{"formula": "C2INO", "sg": "P-1", "case": "at 2 GPa", "xc": "r2SCAN+D3(BJ)", "softest optical mode frequency at q = 0 (negative if unstable) [1/cm]": 43.84}
{"formula": "MgPbHg2S4", "sg": "I-42m", "xc": "HSE06", "softest optical mode frequency at q = 0 (negative if unstable) [1/cm]": 23.36}
{"formula": "K2Be2PAs", "sg": "P-6m2", "xc": "r2SCAN", "softest optical mode frequency at q = 0 (negative if unstable) [1/cm]": 76.09, "average lattice thermal conductivity at room temperature [W/m·K]": 11.69, "300 K lattice thermal conductivity (LTC) transverse to the c axis [W/m·K]": 16.18, "κL along the c axis at room temperature [W/m·K]": 2.701, "orientation-averaged phonon thermal conductivity at room temperature for isotopically pure material [W/m·K]": 11.88}
{"formula": "CoNi3", "sg": "R-3m", "xc": "EAM (force field)", "softest optical mode frequency at q = 0 (negative if unstable) [1/cm]": 99.79}
{"formula": "VB", "sg": "Pnma", "xc": "HISS", "softest optical mode frequency at q = 0 (negative if unstable) [1/cm]": 262.5}
{"formula": "TaAuAl", "sg": "P4/nmm", "xc": "PBEsol", "softest optical mode frequency at q = 0 (negative if unstable) [1/cm]": 66.83, "basal-plane resistivity due to electron-phonon scattering at room temperature [μΩ·cm]": 21.86, "phonon contribution to the c-axis resistivity at room temperature [μΩ·cm]": 61.40, "EPC constant λ": 0.507, "electron mean free path at room temperature [nm]": 4.960}
{"formula": "wulfenite (PbMoO4)", "xc": "PBEsol", "softest optical mode frequency at q = 0 (negative if unstable) [1/cm]": 62.73, "average lattice thermal conductivity at room temperature [W/m·K]": 1.346, "300 K lattice thermal conductivity (LTC) transverse to the c axis [W/m·K]": 1.410, "orientation-averaged phonon thermal conductivity at room temperature for isotopically pure material [W/m·K]": 1.349, "measured": "thermal conductivity = 1.5 W/(m K) (295 K, quoted from Pinnow et al.), thermal conductivity = 1.5 W/(m K) (same along a and c)"}
{"formula": "BeCdZn2S4", "sg": "R3m", "case": "(0001) plane strained biaxially by +3%", "xc": "PBEsol", "softest optical mode frequency at q = 0 (negative if unstable) [1/cm]": 44.15, "average high-frequency dielectric constant": 5.985, "directionally averaged long-wavelength refractive index": 2.446, "double refraction (ne − no)": -0.004}
{"formula": "Au2AgSn", "sg": "P4/mmm", "xc": "MACE-MPA-0 (machine-learned potential)", "softest optical mode frequency at q = 0 (negative if unstable) [1/cm]": 50.38}
{"formula": "1T-NbTe2", "case": "-1.5% uniaxial strain parallel to [1-100]", "xc": "rev-vdW-DF2", "softest optical mode frequency at q = 0 (negative if unstable) [1/cm]": 106.2}
{"formula": "Cu2ZnSiS2Te2", "sg": "C2", "case": "(001) plane strained biaxially by -0.75%", "xc": "r2SCAN", "softest optical mode frequency at q = 0 (negative if unstable) [1/cm]": 67.72}
{"formula": "KLiMgS2", "sg": "I-4m2", "xc": "PET-OMAD-S (machine-learned potential)", "softest optical mode frequency at q = 0 (negative if unstable) [1/cm]": 63.17, "average lattice thermal conductivity at room temperature [W/m·K]": 2.060, "300 K lattice thermal conductivity (LTC) transverse to the c axis [W/m·K]": 2.674, "κL along the c axis at room temperature [W/m·K]": 0.832, "orientation-averaged phonon thermal conductivity at room temperature for isotopically pure material [W/m·K]": 2.110}
{"formula": "CaRuGa2", "sg": "P4/mmm", "xc": "PBEsol", "softest optical mode frequency at q = 0 (negative if unstable) [1/cm]": 143.9, "basal-plane resistivity due to electron-phonon scattering at room temperature [μΩ·cm]": 34.04, "phonon contribution to the c-axis resistivity at room temperature [μΩ·cm]": 31.32, "EPC constant λ": 0.442, "electron mean free path at room temperature [nm]": 5.958}
{"formula": "KRbMg2As2", "sg": "P4mm", "xc": "PET-OMAD-S (machine-learned potential)", "softest optical mode frequency at q = 0 (negative if unstable) [1/cm]": 77.91, "average lattice thermal conductivity at room temperature [W/m·K]": 2.273, "300 K lattice thermal conductivity (LTC) transverse to the c axis [W/m·K]": 2.977, "κL along the c axis at room temperature [W/m·K]": 0.867, "orientation-averaged phonon thermal conductivity at room temperature for isotopically pure material [W/m·K]": 2.311}
{"formula": "CsNaS", "sg": "P-6m2", "xc": "HSE06", "softest optical mode frequency at q = 0 (negative if unstable) [1/cm]": 69.56}
{"formula": "Mg3La", "sg": "Pm-3m", "xc": "PET-OMat-S (machine-learned potential)", "softest optical mode frequency at q = 0 (negative if unstable) [1/cm]": 124.2}
{"formula": "Mg2Si", "sg": "Fm-3m", "case": "+1% biaxial strain in the (111) plane", "xc": "PBEsol+D3(BJ)", "softest optical mode frequency at q = 0 (negative if unstable) [1/cm]": 281.9}
{"formula": "K2Li2HfSe4", "sg": "C2/m", "xc": "HSE12", "softest optical mode frequency at q = 0 (negative if unstable) [1/cm]": 64.73}
{"formula": "Ca3GaO", "sg": "Pm-3m", "xc": "PBEsol", "softest optical mode frequency at q = 0 (negative if unstable) [1/cm]": 105.8}
{"formula": "Sr2CuSi", "sg": "R3m", "xc": "HSE06", "softest optical mode frequency at q = 0 (negative if unstable) [1/cm]": 77.89}
{"formula": "white P", "sg": "P-1", "case": "at 0.5 GPa", "xc": "rVV10", "softest optical mode frequency at q = 0 (negative if unstable) [1/cm]": 23.51}
{"formula": "L12 Au3Cu", "xc": "MACE-MPA-0 (machine-learned potential)", "softest optical mode frequency at q = 0 (negative if unstable) [1/cm]": 74.71}
{"formula": "Nb2Pd", "sg": "I4/mcm", "case": "(001) plane strained biaxially by -2.4%", "xc": "MACE-MPA-0 (machine-learned potential)", "softest optical mode frequency at q = 0 (negative if unstable) [1/cm]": 83.47}
{"formula": "MnFe2Ni", "sg": "I4/mmm", "xc": "MACE-MPA-0 (machine-learned potential)", "softest optical mode frequency at q = 0 (negative if unstable) [1/cm]": 157.2}
{"formula": "Cd3BiClI2", "sg": "Pm", "xc": "HSE12s", "softest optical mode frequency at q = 0 (negative if unstable) [1/cm]": 21.16}
{"formula": "L12 HfPt3", "case": "ε_biax = -2.25% in the (001) plane, all other strains zero", "xc": "SevenNet-0 (machine-learned potential)", "softest optical mode frequency at q = 0 (negative if unstable) [1/cm]": 55.50}
{"formula": "Sn2GeSi5", "sg": "Cmm2", "xc": "r2SCAN", "softest optical mode frequency at q = 0 (negative if unstable) [1/cm]": 73.19, "average lattice thermal conductivity at room temperature [W/m·K]": 37.43, "orientation-averaged phonon thermal conductivity at room temperature for isotopically pure material [W/m·K]": 42.80}
{"formula": "W3Cr", "sg": "Cmmm", "xc": "HISS", "softest optical mode frequency at q = 0 (negative if unstable) [1/cm]": 107.8}
{"formula": "SbPO4", "sg": "Cmcm", "xc": "r2SCAN+D3(BJ)", "softest optical mode frequency at q = 0 (negative if unstable) [1/cm]": -41.20, "average high-frequency dielectric constant": 3.739, "directionally averaged long-wavelength refractive index": 1.934}
{"formula": "CaZrBi2", "sg": "R-3m", "xc": "HSE12s", "softest optical mode frequency at q = 0 (negative if unstable) [1/cm]": 87.58}
{"formula": "WPdPt", "sg": "Cmcm", "case": "in the unit cell of WPdNi", "xc": "r2SCAN", "softest optical mode frequency at q = 0 (negative if unstable) [1/cm]": 99.56}
{"formula": "LiLa2NbO6", "sg": "R3", "xc": "r2SCAN", "remark": "doubtful", "softest optical mode frequency at q = 0 (negative if unstable) [1/cm]": -51.47, "average high-frequency dielectric constant": 4.708, "directionally averaged long-wavelength refractive index": 2.170, "double refraction (ne − no)": -0.088}